Calculated properties

MgCoF₄ (magnesium cobalt fluoride) (space group I4̄2m) was studied in r2SCAN+U, where its calculated minimum direct band gap equals 4.37 eV.
Within HSE, CmAsO₃ (space group P2₁/m) is found to have a calculated minimum direct band gap of 3.96 eV and a calculated electronic band gap E_g with SOC included of 3.87 eV.
Within HSE, Ca3Al2(SeO3)6 (space group R-3c) is found to have a calculated minimum direct band gap of 5.36 eV and a calculated electronic band gap E_g with SOC included of 5.31 eV.
Ca₂BiCl (calcium bismuth chloride) (space group P6₃/mmc) was studied in r²SCAN, where its calculated minimum direct band gap equals 0.35 eV.
Cs₄(CN)I₃ (space group R3m) was studied in HSE, where its calculated minimum direct band gap equals 5.06 eV.
Within HSE, C11H14ClN3O3S (space group P-1) is found to have a calculated minimum direct band gap of 2.75 eV and a calculated electronic band gap E_g with SOC included of 2.70 eV.
Within r2SCAN+rVV10, Na₄USe₅ (sodium uranium selenide) (space group I4/m) is found to have a calculated minimum direct band gap of 0.76 eV and a calculated electronic band gap E_g with SOC included of 0.53 eV.
Within HSE, Sr₄In₂S₅ (strontium indium sulfide) (space group R3̄m) is found to have a calculated minimum direct band gap of 1.96 eV.
Bi₂CdO₆ (bismuth cadmium oxide) (space group P321) was studied in HSE, where its calculated minimum direct band gap equals 0.96 eV, its calculated electronic band gap E_g with SOC included equals 0.93 eV and its calculated lowest direct energy gap with spin–orbit effects equals 0.99 eV.
ordered Hg₀.₅Cd₀.₅Te (space group Pbam) was studied in HSE06+D3, where its calculated minimum direct band gap equals 1.23 eV, its calculated electronic band gap E_g with SOC included equals 0.97 eV, its ρ equals 7.29 g/cm^3 and its energy above the lowest-energy combination of other phases equals 22 meV atom⁻¹.
MnScMoO₄ (manganese scandium molybdenum oxide) (space group Imma) was studied in r2SCAN+U, where its calculated minimum direct band gap equals 3.15 eV.
SmMoO4Cl (space group C2/m) was studied in HSE (remark: 4f levels left out), where its calculated minimum direct band gap equals 4.28 eV.
Within HSE, TaSbO₄ (space group P2₁/c) is found to have a calculated minimum direct band gap of 4.41 eV and a ρ of 7.02 g/cm^3. As measured, TaSbO4 (stibiotantalite, Pna21) has a density of 7.53 g/cm³ (calculated from X-ray cell). As measured, TaSbO4 (Pna21) has a band gap of 3.7 eV (powder, diffuse reflectance).
Within HSE, Cs₃PmBi₂Te₆ (cesium promethium bismuth telluride) (space group C2/m) (remark: 4f levels left out) is found to have a calculated minimum direct band gap of 2.40 eV.
SrMn3O6 (space group Cc) was studied in HSE, where its calculated minimum direct band gap equals 2.23 eV.
Within HSE, NbOF₃ (space group Immm) is found to have a calculated minimum direct band gap of 3.83 eV and a calculated electronic band gap E_g with SOC included of 3.82 eV.